## CsPaF6 (P63/mmc)
DFT-r2SCAN results
volume: 33.3 Å³ per atom

## NiLaSbH2 (#194)
DFT-r2SCAN results
density: 7.27 g/cm³
energy above competing phases: -45 meV/atom
cohesive energy: 3.93 eV/atom
states at Fermi level: 0.11 per eV per atom

## iron pyrite (FeS2), pressurized to 20 GPa
PET-OMAD-S (machine-learned potential) results
volume: 11.4 Å³ per atom
experiment: FeS2 (Pa-3) at ambient pressure: volume 13.24 Å³/atom (diffraction)

## rubidium tetrafluoroborate (#216)
DFT-r2SCAN results
centre of the filled Rb p states: -6.67 eV

## wurtzite indium arsenide, +2% (0001) biaxial strain
DFT-PBEsol results
lattice constant a: 4.382 Å
lattice constant c: 6.978 Å
density: 5.431 g/cm³
mean distance to the nearest neighbour: 2.650 Å
shortest distance from As to its first shell of neighbours: 2.650 Å
longest distance from As to its first shell of neighbours: 2.665 Å
experiment: unstrained InAs (F-43m): density 5.61 g/cm³; unstrained InAs (wurtzite, P63mc): a = 4.274 Å

## AlGaO3 (#167)
DFT-PBE results
lowest optical phonon at the zone centre (negative if imaginary): -162.7 cm⁻¹

## KLaCo4As4 (P4/mmm)
DFT-r2SCAN results
remark: the magnetic order is undecided
largest atomic moment: 0.95 μB
magnetisation: 0.00 T
size of the spin polarisation at Fermi level: 0.0 %
lead of parallel spins over the best other order: -1 meV per magnetic atom

## MoKO3 (#221)
DFT-r2SCAN results
remark: the magnetic order is undecided
magnetic moment: 0.03 μB per atom

## Li2Ba3CuAs3 (P-6m2)
r²SCAN+rVV10 results
density: 5.07 g/cm³
energy above competing phases: 27 meV/atom
cohesive energy: 3.65 eV/atom

## AgAlS2 (P3m1), +1.5% uniaxial strain along [0001], other dimensions held
DFT-r2SCAN results
energy relative to the unstrained cell: 2.329 meV/atom
uniaxial stress, positive in tension: 2.758 GPa

## Ag5SbSe4Br2 (#38)
r²SCAN+rVV10 results
volume: 25.4 Å³ per atom

## Al2NaRbSe4 (#97)
r²SCAN+rVV10 results
remark: without LO-TO splitting
highest zone-center phonon: 410 cm⁻¹

## ZnCaPH (#129)
DFT-PBE results
computed least direct gap: 1.08 eV

## NiSc (#221)
DFT-PBEsol results
bulk modulus: 119 GPa

## Pd (Fm-3m), +0.75% biaxial strain in the (001) plane
DFT-PBE results
resistivity times mean free path, ρλ (in the basal plane): 4.063 10⁻¹⁶ Ω m²
resistivity times mean free path, ρλ (along c): 4.088 10⁻¹⁶ Ω m²

## CuTe2Cl (#14)
r²SCAN+rVV10 results
formation energy: -0.37 eV per atom